Calculated properties

crystal, symmetry, case, functional, remark, result, observed
Sr4Hf3TiO12, P-1, electrons, r2SCAN+SOC, -, Seebeck coefficient at 900 K (doping 1e+18 per cm³) -648 μV/K; Seebeck coefficient at 900 K (doping 1e+19 per cm³) -450 μV/K; Seebeck coefficient at 900 K (doping 1e+20 per cm³) -253 μV/K; Seebeck coefficient at 900 K (doping 1e+21 per cm³) -88 μV/K, -
ZrTiCo2Cu2In2, P-4m2, -0.8% biaxial strain in the (110) plane, HSE12s+SOC, -, "density of states within about 0.2 eV of the Fermi level 0.409 states/eV per atom; energy relative to the unstrained cell 1.025 meV/atom; mean in-plane stress, positive in tension -1.283 GPa", -
Sr4Ca3Sn3N2(001) surface, Cmmm, "outermost layer Sr2Ca3N2, subsurface Sr2Sn3", r²SCAN, -, work function 2.88 eV, -
Zn6SeTe5, P3m1, -, Stillinger-Weber (force field), -, lowest optical phonon at the zone centre (negative if imaginary) 29.99 cm⁻¹, -
Cu2SiS3, Cmc21, "Al substituting for Si (Al(Si)), in the growth that favours it most", r2SCAN with HSE06 band edges, -, formation energy with Fermi level at valence band top (charge 0) 1.09 eV; formation energy with Fermi level at valence band top (charge -1) 1.21 eV, -
Cs2Mo3O9(TeO3), P63, -, r²SCAN, signs depend on the cell's orientation, piezoelectric stress coefficient (e14) 0.02 C/m²; piezoelectric stress coefficient (e15) 0.61 C/m²; piezoelectric stress coefficient (e31) -0.07 C/m²; piezoelectric stress coefficient (e33) 0.83 C/m², -
K4TeSe, P4/mmm, -, r²SCAN, -, lowest optical phonon at the zone centre (negative if imaginary) 66.02 cm⁻¹, -
Sc2NbC2Se(01-13) surface, P-3m1, -, r²SCAN, -, surface energy 1.09 J/m2, -
Rb2MgZnF6, P4/mmm, -, r²SCAN, -, mean Bader basin volume (Rb) 21.1 Å³; mean Bader basin volume (Mg) 4.6 Å³; mean Bader basin volume (Zn) 8.6 Å³; mean Bader basin volume (F) 13.5 Å³, -
magnesium orthotellurate (Mg3TeO6), R-3, "neutral Te vacancy (V(Te)), site 3a at 0 0 0, Te-rich", r²SCAN, -, unrelaxed formation energy 14.66 eV; change of net moment 2 μB, -
AgCuCdGeS4, I-4, -, mBJ, -, calculated smallest direct gap 1.159 eV, -
TmAu3Al7, R-3c, -, r²SCAN, -, volume 17.7 Å³/atom, volume 17.56 Å³/atom (diffraction)
AgPt3O6, Cmmm, -, r²SCAN, -, nearest neighbours (Pt–O) 1.99 Å; nearest neighbours (Ag–O) 2.31 Å, -
Pd3AgAu4, I4/mmm, -, r²SCAN, -, mean Bader charge (Pd) 0.05 e; mean Bader charge (Ag) 0.27 e; mean Bader charge (Au) -0.10 e, -
Y2Au5F21, P2/c, -, r2SCAN+SOC, -, r2SCAN gap with the coupling 2.33 eV, -
Y2AlCrO6(010) surface, P21/c, "outermost layer 2 O, subsurface Y", r2SCAN+U, -, moment within spheres of topmost atoms (Cr) 2.32 μB, -